Simulation summary

DFT-r2SCAN gives the Sc-Ni-Zn compound ScNiZn$_3$ in Pm-3m, no. 221 a unit-cell edge length a of 6.060 Å.
DFT-PBEsol predicts that the Mn-Ni-Ga compound MnNi$_6$Ga in P4/mmm, no. 123 has a unit-cell edge length a of 3.526 Å, a lattice constant c of 6.987 Å, a density of 9.113 g/cm³, a mean nearest-neighbour (NN) spacing of 2.477 Å, a shortest bond length from Ni to its first coordination sphere of 2.472 Å and a largest Ni–ligand distance in the first coordination shell of 2.493 Å.
DFT-r2SCAN gives Ta$_2$NiIrPt$_2$Zn$_2$ in C222, no. 21 (under biaxial strain of +1.6% in the (001) plane) a unit-cell edge length a of 5.714 Å, a unit cell dimension b of 7.509 Å, a lattice constant c of 5.556 Å, a density of 15.80 g/cm³, a mean nearest-neighbour (NN) spacing of 2.720 Å and a shortest bond length from Pt to its first coordination sphere of 2.711 Å.
DFT-r2SCAN gives magnesium telluride (MgTe) in R3m, no. 160 (at 1.5 GPa) a unit-cell edge length a of 4.516 Å, a lattice constant c of 33.13 Å, a density of 3.880 g/cm³, a mean nearest-neighbour (NN) spacing of 2.763 Å, a shortest bond length from Te to its first coordination sphere of 2.761 Å and a largest Te–ligand distance in the first coordination shell of 2.767 Å. When MgTe (wurtzite, P63mc) at ambient pressure is measured, the density is 3.85 g/cm³.
DFT-r2SCAN predicts that the Ba-Ru-Ga compound BaRu$_2$Ga$_5$ in Immm, no. 71 has a unit-cell edge length a of 4.296 Å, a unit cell dimension b of 7.120 Å, a lattice constant c of 10.97 Å, a density of 6.812 g/cm³, a mean nearest-neighbour (NN) spacing of 2.571 Å and a shortest bond length from Ga to its first coordination sphere of 2.355 Å.
DFT-r2SCAN gives Ga4B3N6P in R3m a unit-cell edge length a of 3.038 Å, a lattice constant c of 52.29 Å, a density of 5.080 g/cm³ and a mean nearest-neighbour (NN) spacing of 1.736 Å.
DFT-r2SCAN predicts that Pb substituting for As in Zr4C2SbAs in P-6m2 (1 in 4) has a unit-cell edge length a of 3.452 Å, a lattice constant c of 13.57 Å, an average of the 6 shortest interatomic distances from the doping site of 2.919 Å and a change in average atomic volume of 1.435 %.
DFT-r2SCAN gives SnGe$_{11}$Si$_2$ in R3m, no. 160 a unit-cell edge length a of 4.032 Å, a lattice constant c of 69.26 Å, a density of 4.975 g/cm³ and a mean nearest-neighbour (NN) spacing of 2.449 Å.
DFT-PBEsol predicts that Sr2(VO)3(SeO3)5 in Pnma has a unit-cell edge length a of 16.568 Å, a unit cell dimension b of 10.626 Å and a lattice constant c of 9.040 Å. Measurements on it find a = 16.921, b = 10.644, c = 9.059 Å (293 K, diffraction, on the paper's own axes).
DFT-r2SCAN predicts that Ca substituting for Y (next to 2 Al and 6 Zn) in Y4Zn3Al in Pmmm (1 in 16) has a unit-cell edge length a of 3.573 Å, a unit cell dimension b of 5.071 Å, a lattice constant c of 10.14 Å, an average of the 8 shortest interatomic distances from the doping site of 3.174 Å and a change in average atomic volume of 0.333 %.
DFT-HSE06 gives FrCsAu6Se4 in C2/m (+0.8% biaxial strain in the (010) plane) a unit-cell edge length a of 16.30 Å, a unit cell dimension b of 6.380 Å, a lattice constant c of 11.63 Å, a density of 7.307 g/cm³, a mean nearest-neighbour (NN) spacing of 2.691 Å and a shortest bond length from Se to its first coordination sphere of 2.439 Å.
DFT-r2SCAN gives a S atom occupying a F lattice site (S$_{F}$) (site 1 of 3) in calcium titanium fluoride CaTiF$_5$ in C2/c, no. 15 (1 out of 20) a unit-cell edge length a of 9.128 Å, a unit cell dimension b of 6.549 Å, a lattice constant c of 8.043 Å, an average of the 2 shortest interatomic distances from the doping site of 2.281 Å and a change in average atomic volume of 3.232 %.
DFT-r2SCAN gives SrFe2OSe2 in Pmmn (remark: not the ground state) a unit-cell edge length a of 3.916 Å, a unit cell dimension b of 9.533 Å and a lattice constant c of 6.669 Å. Experiment gives SrFe2OSe2 (Pmmn) a = 3.991 Å (10 K, neutron powder diffraction, on the paper's own axes).
r²SCANh predicts that BaCuB$_2$O$_5$ in C2, no. 5 has a unit-cell edge length a of 6.465 Å, a unit cell dimension b of 9.142 Å, a lattice constant c of 4.008 Å and an angle β between lattice vectors a and c of 96.12 degrees. Experiment gives it a = 6.485, b = 9.165, c = 3.971 Å (on the paper's own axes).
LAK gives kagome metal CsTi$_3$Bi$_5$ a unit-cell edge length a of 5.924 Å and a lattice constant c of 9.882 Å.
DFT-r2SCAN predicts that the Fe-Co-Pt-Ni compound Fe$_4$Co$_2$PtNi$_3$ in Amm2, no. 38 (at 3 GPa) has a unit-cell edge length a of 3.473 Å, a unit cell dimension b of 3.665 Å, a lattice constant c of 18.09 Å, a density of 10.27 g/cm³, a mean nearest-neighbour (NN) spacing of 2.480 Å and a shortest bond length from Ni to its first coordination sphere of 2.449 Å.
DFT-PBEsol gives W2Ir3Zn in P4/mmm a unit-cell edge length a of 2.791 Å, a lattice constant c of 11.08 Å, a density of 19.43 g/cm³ and a mean nearest-neighbour (NN) spacing of 2.686 Å.
DFT-PBEsol predicts that a (110) surface slab of Pd-Au-In compound PdAuIn$_2$ (slab thickness of about 12 Å) has a unit-cell edge length a of 4.693 Å, a unit cell dimension b of 6.638 Å, a mean nearest-neighbour (NN) spacing of 2.809 Å and a thickness d from the bottommost to the topmost atom of 9.846 Å.
r²SCAN0 gives wulfenite (lead molybdenum oxide) a unit-cell edge length a of 5.436 Å and a lattice constant c of 12.018 Å. In the lab, PbMoO4 (I41/a) shows a = 5.412, c = 12.103 Å (wulfenite).
DFT-r2SCAN predicts that Zr3AgZn2 in P4/mmm (-1.6% biaxial strain in the (001) plane) has a unit-cell edge length a of 3.232 Å, a lattice constant c of 10.81 Å, a density of 7.537 g/cm³, a mean nearest-neighbour (NN) spacing of 2.883 Å, a shortest bond length from Ag to its first coordination sphere of 2.997 Å and a largest Ag–ligand distance in the first coordination shell of 3.650 Å.
DFT-r2SCAN predicts that the Pd-Sn compound PdSn$_3$ in Cmce, no. 64 (under biaxial strain of +0.5% in the (001) plane) has a unit-cell edge length a of 17.41 Å, a unit cell dimension b of 6.542 Å, a lattice constant c of 6.509 Å, a density of 8.288 g/cm³, a mean nearest-neighbour (NN) spacing of 2.818 Å and a shortest bond length from Pd to its first coordination sphere of 2.805 Å. As measured, PdSn3 (Cmce) has a = 17.2, b = 6.47, c = 6.5 Å (diffraction, on the paper's own axes).
r²SCAN+rVV10 predicts that green phase BaTm$_2$CuO$_5$ has a unit-cell edge length a of 11.968 Å, a unit cell dimension b of 5.576 Å and a lattice constant c of 7.003 Å. Experiment gives BaTm2CuO5 (Pnma) a = 12.101, b = 5.628, c = 7.079 Å (diffraction, on the paper's own axes).
DFT-r2SCAN predicts that MnFeIr$_2$Co$_2$In$_2$ in P-4m2, no. 115 (P-4m2 site ordering, fraction of unlike pairs = 33%) has a unit-cell edge length a of 4.306 Å, a lattice constant c of 6.291 Å, a density of 12.00 g/cm³ and a mean nearest-neighbour (NN) spacing of 2.618 Å.
DFT-PBEsol gives a Mn atom occupying a Sc lattice site (Mn$_{Sc}$) (site 2 of 5) in Sc-Fe-Al compound Sc$_{12}$FeAl$_3$ in P4/mmm, no. 123 (1 out of 24) a unit-cell edge length a of 4.343 Å, a lattice constant c of 17.11 Å, an average of the 12 shortest interatomic distances from the doping site of 2.977 Å and a change in average atomic volume of -1.810 %.
DFT-r2SCAN predicts that Cu$_3$AsTe$_2$Se$_2$ in C2, no. 5 (+3% [001] uniaxial strain) has a unit-cell edge length a of 12.74 Å, a unit cell dimension b of 5.715 Å, a lattice constant c of 5.952 Å, a density of 5.863 g/cm³, a mean nearest-neighbour (NN) spacing of 2.442 Å and a shortest bond length from As to its first coordination sphere of 2.504 Å.
DFT-r2SCAN predicts that AgCu5 in P4/mmm (-1.5% uniaxial strain along [110]) (remark: doubtful: the k-mesh, or the interpolation on it, may be too coarse) has a unit-cell edge length a of 2.640 Å, a lattice constant c of 10.72 Å, a shortest bond length from Cu to its first coordination sphere of 2.500 Å and an average strain perpendicular to the loading direction of 0.737 %.
PBE+U gives the potassium lutetium manganese oxide K$_3$LuMn$_2$O$_7$ in P6$_3$/mmc, no. 194 a unit-cell edge length a of 5.922 Å and a lattice constant c of 15.12 Å.
SCAN gives CrB-type niobium monoboride a unit-cell edge length a of 3.301 Å, a unit cell dimension b of 8.732 Å and a lattice constant c of 3.160 Å. As measured, it has a = 3.298, b = 8.724, c = 3.166 Å (diffraction, on the paper's own axes).
DFT-HSE06 predicts that silver pyrovanadate (Ag$_4$V$_2$O$_7$) in Pbca, no. 61 (remark: it relaxed far from the starting structure) has a unit-cell edge length a of 10.858 Å, a unit cell dimension b of 15.417 Å and a lattice constant c of 19.761 Å.
DFT-r2SCAN predicts that PdCo3GeSi3 in R3 (at 10 GPa) has a unit-cell edge length a of 6.284 Å, a lattice constant c of 7.898 Å, a density of 8.117 g/cm³, a mean nearest-neighbour (NN) spacing of 2.320 Å, a shortest bond length from Pd to its first coordination sphere of 2.398 Å and a largest Pd–ligand distance in the first coordination shell of 2.780 Å.
DFT-r2SCAN predicts that YNi2Si2 in I4/mmm (+1% biaxial strain in the (110) plane) has a unit-cell edge length a of 3.951 Å, a lattice constant c of 9.585 Å, a density of 5.825 g/cm³, a mean nearest-neighbour (NN) spacing of 2.441 Å, a shortest bond length from Ni to its first coordination sphere of 2.295 Å and a largest Ni–ligand distance in the first coordination shell of 2.295 Å. As measured, unstrained YNi2Si2 (I4/mmm) has a = 3.955, c = 9.568 Å (powder, X-ray diffraction).
DFT-r2SCAN predicts that a Ge atom occupying an As lattice site (Ge$_{As}$) in Sc$_3$AsS$_2$ in C2/m, no. 12 (1 out of 5) has a unit-cell edge length a of 6.502 Å, a unit cell dimension b of 11.24 Å, a lattice constant c of 3.756 Å, an average of the 6 shortest interatomic distances from the doping site of 2.642 Å and a change in average atomic volume of 0.208 %.